Calculated properties

We ran HSE on SrMoAsO6 [P312] and found that its maximum absolute local magnetic moment on Mo (atomic-sphere integration) is 0.52 Bohr magnetons.

We ran HSE on hexagonal ZrSnS₂ [P6₃/mmc] and found that its maximum absolute local magnetic moment on Zr (atomic-sphere integration) is 0.32 Bohr magnetons.

We ran HSE on (NH4)2MnCl6 [I4/m] and found that its maximum absolute local magnetic moment on Mn (atomic-sphere integration) is 3.17 Bohr magnetons.

When PdPO4·H2O [C2/c] is calculated with HSE, the maximum absolute local magnetic moment on Pd (atomic-sphere integration) is 0.61 Bohr magnetons.

We ran HSE on orthorhombic CeTeSe [Immm] and found that its maximum absolute local magnetic moment on Ce (atomic-sphere integration) is 0.99 Bohr magnetons.

We ran HSE on monoclinic Ba₂CePaP₄ [P2/m] and found that its maximum absolute local magnetic moment on Ce (atomic-sphere integration) is 0.98 Bohr magnetons.

When YScCr2O8 [F222] is calculated with HSE, the maximum absolute local magnetic moment on Cr (atomic-sphere integration) is 0.80 Bohr magnetons.

When monoclinic TlMnVCl₆ [C2] is calculated with HSE, the maximum absolute local magnetic moment on Mn (atomic-sphere integration) is 4.49 Bohr magnetons and the maximum absolute local magnetic moment on V (atomic-sphere integration) is 1.76 Bohr magnetons.

We ran HSE on monoclinic FeRhP₆ [C2/m] and found that its maximum absolute local magnetic moment on Fe (atomic-sphere integration) is 1.15 Bohr magnetons.

We ran HSE on tetragonal Cs₂KPdF₆ [I4/mmm] and found that its maximum absolute local magnetic moment on Pd (atomic-sphere integration) is 0.62 Bohr magnetons and its maximum absolute local magnetic moment on F (atomic-sphere integration) is 0.12 Bohr magnetons.

We ran HSE on GaCrTaO6 [P42nm] and found that its maximum absolute local magnetic moment on Cr (atomic-sphere integration) is 1.73 Bohr magnetons.

When monoclinic RbCrUO₆ [P2₁/c] is calculated with HSE, the maximum absolute local magnetic moment on Cr (atomic-sphere integration) is 0.81 Bohr magnetons and the maximum absolute local magnetic moment on O (atomic-sphere integration) is 0.12 Bohr magnetons.

We ran HSE on monoclinic La₃UZr₂N₆ [C2/m] and found that its maximum absolute local magnetic moment on U (atomic-sphere integration) is 0.92 Bohr magnetons.

When KCrAs2O7 [P-1] is calculated with HSE, the maximum absolute local magnetic moment on Cr (atomic-sphere integration) is 2.46 Bohr magnetons.

When monoclinic KTi₂Cl₇ [P2₁/m] is calculated with HSE, the maximum absolute local magnetic moment on Ti (atomic-sphere integration) is 0.78 Bohr magnetons.

When triclinic Cr₂NbV₃(PO₄)₆ [P1] is calculated with HSE, the maximum absolute local magnetic moment on Cr (atomic-sphere integration) is 3.26 Bohr magnetons and the maximum absolute local magnetic moment on V (atomic-sphere integration) is 1.52 Bohr magnetons.

We ran HSE on tetragonal KLiPa₂S₅ [I4/mcm] and found that its maximum absolute local magnetic moment on Pa (atomic-sphere integration) is 0.85 Bohr magnetons.

When triclinic C₂₀H₁₄Co [P-1] is calculated with HSE, the maximum absolute local magnetic moment on Co (atomic-sphere integration) is 0.87 Bohr magnetons.

When triclinic NaTi₂(P₂O₇)₂ [P1] is calculated with HSE, the maximum absolute local magnetic moment on Ti (atomic-sphere integration) is 0.71 Bohr magnetons.

When monoclinic NaTl₂VCl₆ [C2/m] is calculated with HSE, the maximum absolute local magnetic moment on V (atomic-sphere integration) is 1.75 Bohr magnetons.

We ran HSE on monoclinic Mg₃Mn₃(AsO₄)₄ [P2₁/c] and found that its maximum absolute local magnetic moment on Mn (atomic-sphere integration) is 4.18 Bohr magnetons.

When orthorhombic lanthanum ferrite [Imma] is calculated with HSE, the maximum absolute local magnetic moment on Fe (atomic-sphere integration) is 3.97 Bohr magnetons. In the lab, LaFeO3 (orthorhombic perovskite, Pnma) shows an ordered moment of 4.6 μB (for Fe).

When CdI2-type vanadium(II) chloride is calculated with HSE, the maximum absolute local magnetic moment on V (atomic-sphere integration) is 2.48 Bohr magnetons.

When triclinic LiCuP₃O₉ [P-1] is calculated with HSE, the maximum absolute local magnetic moment on Cu (atomic-sphere integration) is 0.81 Bohr magnetons.

We ran HSE on double perovskite strontium copper tungstate and found that its maximum absolute local magnetic moment on Cu (atomic-sphere integration) is 0.77 Bohr magnetons. Experiment gives it an ordered moment of 0.57 μB (for Cu, at 3 K, by neutron diffraction, on a powder).

We ran HSE on trigonal FePtGaO₆ [P-31c] and found that its maximum absolute local magnetic moment on Fe (atomic-sphere integration) is 4.04 Bohr magnetons, its maximum absolute local magnetic moment on O (atomic-sphere integration) is 0.41 Bohr magnetons and its maximum absolute local magnetic moment on Pt (atomic-sphere integration) is 0.35 Bohr magnetons.

We ran HSE on monoclinic nickel molybdate [P2₁/c] and found that its maximum absolute local magnetic moment on Ni (atomic-sphere integration) is 1.72 Bohr magnetons. Measurements on NiMoO4 (C2/m) find an ordered moment of 1.62 μB (for Ni, 1.5 K, neutron powder diffraction).

When monoclinic C₆H₆CuN₈O₄ [P2₁/c] is calculated with HSE, the maximum absolute local magnetic moment on Cu (atomic-sphere integration) is 0.73 Bohr magnetons.

When Cs2CuVCl6 [P-3m1] is calculated with HSE, the maximum absolute local magnetic moment on V (atomic-sphere integration) is 1.78 Bohr magnetons.

When orthorhombic copper selenate [C222₁] is calculated with HSE, the maximum absolute local magnetic moment on Cu (atomic-sphere integration) is 0.78 Bohr magnetons. When CuSeO4 (Pnma) is measured, the ordered moment is 0.9 μB (for Cu, give or take 0.1, at 7.2 K, by neutron diffraction, on a powder).

We ran HSE on monoclinic NiMnIO₆ [C2/c] and found that its maximum absolute local magnetic moment on Mn (atomic-sphere integration) is 3.56 Bohr magnetons and its maximum absolute local magnetic moment on Ni (atomic-sphere integration) is 1.67 Bohr magnetons.

We ran HSE on TlBi2CrO6 [R3] and found that its maximum absolute local magnetic moment on Cr (atomic-sphere integration) is 2.48 Bohr magnetons.